Laboratory data

composition, source, unit cell volume [Å³]
"NaH (NaCl type, Fm-3m, Z = 4)", measured, 117.4
"LiGa (NaTl type, Fd-3m, 16 atoms per cell, measured at 300 K, corrected to 10 K for thermal expansion)", measured, 232.6
"Yb6Al43W4 (P63/mcm, 106 atoms per cell, 293 K, diffraction)", measured, 1856
"BaCu2P2H2O9 (P212121, Z = 4, 293 K, diffraction)", measured, 732.1
"CeB2Rh2C (I4/mmm, 12 atoms per cell)", measured, 150.3
"FeSi2 (α, tetragonal, P4/mmm, 3 atoms per cell, Fe-deficient, many Fe vacancies)", measured, 37.19
"C11H8F3OS (P-1, Z = 2, 298 K, diffraction)", measured, 541.7
"C5H9ON5I5Br (P-1, Z = 2, 293 K, diffraction)", measured, 898.5
"TbCd3 (Cmcm, Z = 4, diffraction)", measured, 370.5
"CoRuFeGe (F-43m, Z = 4, powder X-ray diffraction)", measured, 202.3
"KCdAu3(CN)6 (P312, Z = 1, 295 K, X-ray diffraction)", measured, 335
"BaCaC2O6 (P321, Z = 3, diffraction)", measured, 402.3
"CdFe2O4 (cubic spinel, Fd-3m, Z = 8, ceramic, 298 K, XRD)", measured, 648.8
"CaB6 (CaB6 type (D21), Pm-3m, 7 atoms per cell)", measured, 71.47
"C7H3ClF2O (P-1, 28 atoms per cell, 90 K, diffraction)", measured, 337.8
"SnS2 (hexagonal, P-3m1, Z = 1, single crystal, halogen-free vapor transport, 5% excess sulfur, X-ray diffraction)", measured, 68.17
"Ba(GeAs)2 (P42mc, Z = 4)", measured, 525.2
"CdSe (wurtzite, P63mc, 4 atoms per cell, powder, X-ray total scattering PDF refinement)", measured, 112.2
"K5NaP3H3O12 (Pna21, Z = 4, 100 K, diffraction)", measured, 1302
"K2SnAu2S4 (P-1, Z = 2, diffraction)", measured, 483.3
"Ag2PSe3 (P212121, Z = 8, diffraction)", measured, 1082
"EuRhO3 (Pnma, Z = 4, 294 K, diffraction)", measured, 234.2
"Na (Im-3m, 2 atoms per cell)", measured, 78.4
"Se (hexagonal, P3121, 3 atoms per cell, 298 K)", measured, 81.85
"CeP3H8O7 (P-1, Z = 2, diffraction)", measured, 443.8
"SrAl2 (Fd-3m, Z = 8)", measured, 577
"Na3HTe (cubic antiperovskite, Pm-3m, 5 atoms per cell, 300 K, synchrotron powder XRD)", measured, 108.1
"Ag2ZnGeS4 (tetragonal, I-42m, Z = 2)", measured, 342
"Mn2H8S3N2O12 (P213, Z = 4, 295 K, diffraction)", measured, 1057
"Cs3CoBr5 (I4/mcm, Z = 4, diffraction)", measured, 1346
"ZnCr2S4 (Fd-3m, 56 atoms per cell, diffraction)", measured, 995.8
"CoSn (hexagonal CoSn-type kagome, P6/mmm, Z = 3, X-ray diffraction)", measured, 102.7